Ca3CoN3 in No. 176
functional: r²SCAN
electron mass (in the ab plane): 8.2 m_e
electron mass (along c): 16 m_e

YMnAu4 in No. 123, (110) facet, 10.0 Å film
functional: r²SCAN
theoretical band gap: 0.0 eV

Mg2GeS4 in Pnma, Ge vacancy, in the growth that favours it most
functional: r2SCAN with HSE06 band edges
remark: further charges may be stable
formation energy with Fermi level at valence band top (charge +3): -0.20 eV
formation energy with Fermi level at valence band top (charge +2): -0.66 eV
formation energy with Fermi level at valence band top (charge +1): 0.72 eV
formation energy with Fermi level at valence band top (charge 0): 2.36 eV
formation energy with Fermi level at valence band top (charge -1): 5.33 eV
formation energy with Fermi level at valence band top (charge -2): 7.54 eV

Ir2GaGe in Pmc21, 1 + 1 superlattice
functional: PBEsol
formation energy: -0.3 eV/atom

diamond-cubic Ge in Fd-3m, P on Ge's site next to interstitial H
functional: r²SCAN
remark: at or just beyond a band edge in HSE06
transition level above valence band (+2/0): -0.24 eV

Na6FeCl8 in Fm-3m
functional: r2SCAN+U shifted to the HSE06 gap
refractive index at long wavelengths: 1.61
electronic permittivity: 2.60
refractive index at 589 nm: 1.63
Abbe number: 45
onset of direct absorption at 1 per μm: 5.40 eV
theoretical onset above band gap: 1.45 eV

SrZrN2 in I-42d, at 1.5 GPa
functional: MACE-MPA-0 (machine-learned potential)
volume: 17 Å³/atom

ullmannite-type NiSbSe
functional: r²SCAN
volume: 19 Å³/atom
observed: volume = 18.79 Å³/atom (diffraction)

Ba2Ca2Bi2Se in No. 139
functional: HSE06 + SOC
undoped carriers of each sign (300 K): 9.2e+14 per cm³
undoped carriers of each sign (600 K): 2.7e+17 per cm³
undoped carriers of each sign (900 K): 2.4e+18 per cm³

La7Rh4Pt in No. 8
functional: r²SCAN
states at the Fermi level: 0.67 per eV per atom

Y2NS in No. 166, (10-11) facet, outermost layer half a plane of Y, subsurface N
functional: r²SCAN
work function: 2.6 eV

Ti4BiSb in No. 107
functional: r²SCAN
theoretical band gap: 0.0 eV

Pd6BiSb2 in No. 189
functional: r²SCAN
colour CIELAB (L*): 78
colour CIELAB (a*): -1
colour CIELAB (b*): 10
colour CIELAB (C*): 10

MgZnO2 in Pmc21, (010) surface, ending in ZnO over MgO, from the bulk band edges
functional: HSE06
surface ionization energy: 7.5 eV

AgInS2 in Pna21
functional: PBEsol
volume: 24 Å³/atom
observed: volume = 24.22 Å³/atom (diffraction)

α-SnSe in Pnma, interstitial Se, in the growth that favours it most
functional: r2SCAN+rVV10 with HSE06 band edges
remark: further charges may be stable
formation energy with Fermi level at valence band top (charge 0): 1.84 eV
formation energy with Fermi level at valence band top (charge -1): 2.98 eV
formation energy with Fermi level at valence band top (charge -2): 3.72 eV

NaGaCl3Br in No. 8, -3.6% uniaxial strain along [010]
functional: evGW0@r2SCAN
theoretical smallest direct gap: 7.349 eV

TiN(100) (Fm-3m)/Cu2ZnGeS4(110) (I-42m) interface
functional: r2SCAN+rVV10
remark: this method failed a lab check: work of separation
work of separation: 0.685 J/m²

MgPtAgZn in F-43m
functional: r²SCAN
bulk modulus: 123 GPa

InGaAlSb3 in No. 44, Mg on the In site (Mg_In)
functional: HSE06
transition level above valence band (0/-1): 0.02 eV
transition level below conduction band (0/-1): 0.93 eV

phenakite-type LiZnAsO4
functional: r²SCAN
volume: 13 Å³/atom

Ti3O in No. 149, at 600 K
functional: r²SCAN
cubic forces at classical thermal displacements percent of harmonic: 20
four phonon percent of heat carrying phonons scattering: 4

n = 2 Ruddlesden–Popper Sr3Ti2O7, Ti interstitial (Ti_i)
functional: DD-RSH-CAM
transition level above valence band (+1/0): 4.66 eV
transition level below conduction band (+1/0): 0.00 eV

NaTi2(P2O7)2 in No. 1
functional: r2SCAN+U
nearest neighbours (P–O): 1.51 Å
nearest neighbours (Ti–O): 1.92 Å
nearest neighbours (Na–O): 2.33 Å